First-principles data

* rhombohedral RbV(SO4)2 (space group R-3, No. 148): r2SCAN+U phonon free energy at 50 K 90 meV per atom, phonon free energy at 100 K 88 meV per atom, phonon free energy at 200 K 78 meV per atom, phonon free energy at 298 K 62 meV per atom, phonon free energy at 600 K -20 meV per atom, phonon free energy at 1000 K -179 meV per atom
* orthorhombic TiHfNbC3 (space group Imm2, No. 44): GGA-PBEsol room-temperature resistivity 19.0 μΩ·cm
* tetragonal USbTe (space group P4/nmm, No. 129), (100) face, outermost layer USbTe, subsurface USbTe: r2SCAN+rVV10 mean of the two principal surface stresses (tension positive) 0.9 N/m
* cubic MgPdCuZn (space group F-43m, No. 216): r²SCAN mean Mg Bader volume 5.3 Å³, mean Pd Bader volume 21.7 Å³, mean Cu Bader volume 16.2 Å³, mean Zn Bader volume 13.7 Å³
* α-Bi: HSE06 + spin-orbit coupling intrinsic Seebeck coefficient at 300 K with DOS scattering -68 uV/K, intrinsic Seebeck coefficient at 600 K with DOS scattering -61 uV/K, intrinsic Seebeck coefficient at 900 K with DOS scattering -47 uV/K
* cubic VAu7 (space group Fm-3m, No. 225): r²SCAN principal EFG component Vzz at the V site 0.00 ×10²¹ V/m²
* tetragonal Rh4PdPt5 (space group P4/mmm, No. 123): r²SCAN color coordinate L* 90, a* 0.00, color parameter b* 3, CIELAB chroma C* 3
* tetragonal BaSrIn (space group I4mm, No. 107): r²SCAN PDOS(EF) of barium 5d orbitals per eV per atom of Ba 0.57, PDOS(EF) of strontium 4d orbitals per eV per atom of Sr 0.38, PDOS(EF) of indium 5s orbitals per eV per atom of In 0.043, PDOS(EF) of indium 5p orbitals per eV per atom of In 0.53
* orthorhombic SrBi2Ta2O9 (100) deposited on orthorhombic BaI2 (100): r2SCAN+rVV10 shortest film–substrate distance 2.77 Å
* tetragonal MgIr2Ge2 (space group P4/nmm, No. 129): r²SCAN electron occupation of the 5d subshell per iridium atom 8.2, Ir 5d-band center vs. EF (occupied states) -3.35 eV, electron occupation of the 4s subshell per germanium atom 1.4, Ge 4s-band center vs. EF (occupied states) -9.89 eV, electron occupation of the 4p subshell per germanium atom 2.9, Ge 4p-band center vs. EF (occupied states) -4.67 eV
* Pm-3m SrTiO3(100) on C2221 Y3TaO7(010): r2SCAN+rVV10 separation work 1.65 J m-2, shortest film–substrate distance 1.78 Å, interface dipole barrier 0.265 eV
* tetragonal Y4RuNi3 (space group P4/mmm, No. 123): GGA-PBEsol electronic DOS in a window of about ±0.4 eV centered on the Fermi energy 0.566 states/eV per atom
* P41212 MgAs4(100) on Fm-3m BaF2(110): r2SCAN+rVV10 with HSE06 band edges valence band offset Ev(MgAs4) − Ev(BaF2) 5.12 eV, conduction band offset Ec(MgAs4) − Ec(BaF2) -2.32 eV
* orthorhombic RuAsP (space group Pmn21, No. 31): r²SCAN elastic tensor component C11 295 GPa, elastic tensor component C12 119 GPa, elastic tensor component C13 42.3 GPa, elastic tensor component C22 362 GPa, elastic tensor component C23 109 GPa, elastic tensor component C33 445 GPa
* In3Ga8Sn (space group R3m): r²SCAN color coordinate L* 97, a* 0.00, color parameter b* 0.00, CIELAB chroma C* 0.00
* orthorhombic SiP, hydrogen interstitial defect: HSE (-/+) CTL above the VBM 1.32 eV, (-/+) CTL below the CBM 0.55 eV
* tetragonal CaIrN (space group P42/mmc, No. 131): HSE (remark: doubtful: it relaxed to a cell whose proportions differ from the given one's by over 8%) calculated band gap Eg 0.00 eV
* rhombohedral ordered Sr0.375Ca0.625Te (space group R-3m, No. 166): r2SCAN+rVV10 phonon free energy at 50 K 20 meV per atom, phonon free energy at 100 K 14 meV per atom, phonon free energy at 200 K -12 meV per atom, phonon free energy at 298 K -51 meV per atom, phonon free energy at 600 K -212 meV per atom, phonon free energy at 1000 K -486 meV per atom
* monoclinic ordered MgTe0.5Se0.5 (space group Cm, No. 8): r2SCAN and r2SCAN+rVV10 largest component of the Pockels tensor 0.75 pm/V, (n³r)_max 7.58 pm/V, max. EO figure of merit n³r/εr (εr parallel to the field) 1.07 pm/V
* P63/mmc Mo2GaC(0001) on Fm-3m TaN(100), fit 2: r2SCAN+rVV10 separation work 3.68 J m-2, shortest film–substrate distance 2.20 Å, ΔΦ (Mo2GaC relative to TaN) 1.55 eV
* tetragonal Sr5Zn4Ga (space group P4/mmm, No. 123): r²SCAN elastic tensor component C11 48.8 GPa, elastic tensor component C12 18.8 GPa, elastic tensor component C13 19.6 GPa, elastic tensor component C33 48.3 GPa, elastic tensor component C44 23.6 GPa, elastic tensor component C66 23.2 GPa
* monoclinic Ba2TiO4 (space group P21/c, No. 14), samarium substitutional on barium, Wyckoff 4e, x = 0.03, y = -0.0, z = 0.3: r2SCAN with HSE06 band edges spectral width of the emission at T = 300 K (h⁺ capture, initial q = 0) 0.72 eV
* ZrSi2O6 (space group C2/c): r²SCAN O a-axis RMS displacement at 298 K 0.084 Å, u_rms(O) along b at 298 K 0.099 Å, 298 K rms displacement ⟨u_c²⟩^(1/2) of oxygen atoms 0.090 Å
* orthorhombic Rb2LiVO4 (space group Cmc21, No. 36): HSE calculated smallest direct gap 5.68 eV, calculated band gap with SOC 5.63 eV [expt.: band gap = 3.8 eV (orthorhombic Cmc21, powder, UV-vis-NIR diffuse reflectance)]